First-principles data

Cl5Cs3Ni (space group #140), compare: mixture | PBE | volume in PBE: 36.62 Å³ per atom | formation energy in PBE: -1.560 eV per atom
LiZnN (space group F-43m) | PBEsol | shear modulus (Hill average): 93.01 GPa | Young's modulus (Hill average): 224.0 GPa | elastic constant C11: 291.5 GPa | elastic constant C12: 43.54 GPa | elastic constant C44: 76.65 GPa
ScAu2Al (space group Fm-3m) | LDA | calculated band gap: 0.00 eV [measured: band gap 0 eV (a metal, no gap)]
Al3Ti (space group #65) | PBE | density of states within about 0.2 eV of the Fermi level: 0.550 states/eV per atom | mean Fermi velocity: 4.450 10⁵ m/s
AlC2W (space group #187) | r²SCAN | density: 9.54 g/cm³ | energy above competing phases: 430 meV/atom | cohesive energy: 6.45 eV/atom | states at Fermi level: 0.51 per eV per atom
NiP4Si3 (space group #121), under biaxial strain of -3% in the (001) plane | PBEsol (remark: doubtful: the gap is so narrow that the bands may be crossed or inverted) | calculated smallest direct gap: 0.587 eV
B2CaPt6 (space group #63) | PBE | magnetic moment: 0.00 μB/atom
TaNbFe4Al2 (space group R-3m) | PBE | bulk modulus: 217 GPa
Al2C2Mo3Ti (space group #156) | SevenNet-l3i5 (machine-learned potential) | formation energy: -0.37 eV/atom
As3Mn2SbSr2 (space group #44) | r²SCAN+rVV10 | calculated least direct gap: 0.35 eV
Ge3SiSn2 (space group #156), Sb replacing Sn (next to 3 Ge and 1 Si), site fraction 1/8 | PBEsol | substitution energy: 0.53 eV
Ca3N3V (space group #63) | the RPA on formation and cohesion (on PBEsol's orbitals) | formation energy by the RPA: -1.10 eV per atom | cohesive energy by the RPA: 4.53 eV per atom
Ag2AlCu2 (space group #160) | PBE (remark: doubtful: it includes the strain energy of another functional's geometry) | formation energy: 0.05 eV/atom
ClNbO4 (space group #9) | PBEsol, harmonic | lowest optical phonon at Γ (negative if imaginary) by PBEsol: 51 cm⁻¹ | highest phonon at Γ without the LO shift by PBEsol: 952 cm⁻¹ | lowest phonon among the waves that double the cell (negative if imaginary) by PBEsol: -9 cm⁻¹ | top of the phonon spectrum by PBEsol: 952 cm⁻¹
CdGeN2 (space group R3m) | PET-OMAD-S (machine-learned potential) | formation energy: 0.20 eV/atom
Ba2ClCuO2 (space group #166) | AM05 (remark: without LO-TO splitting) | highest zone-center phonon: 642 cm-1
O8RbS2Sc (space group #148) | r²SCAN | calculated least direct gap: 5.32 eV
CMn3P (space group #63) | r²SCAN | formation energy: -0.31 eV/atom
CO4Zr (space group #38) | r²SCAN+rVV10 | formation energy: -2.45 eV/atom
Ta3B8 (space group P6/mmm) | r²SCAN | density: 9.92 g/cm³ | cohesive energy: 7.26 eV/atom | states at Fermi level: 0.23 per eV per atom
hexagonal diamond Si (space group P63/mmc), +2% biaxial strain in the (0001) plane | PW91 | energy relative to the unstrained cell: 10.84 meV/atom | mean in-plane stress, positive in tension: 3.964 GPa
Se2TlY (space group #166) | PBEsol | volume: 27.8 Å³/atom
MgMoO4 (space group #12) | r²SCAN+U | calculated band gap: 4.58 eV
GeRb2S3 (space group #12) | HSE06 | calculated least direct gap: 3.49 eV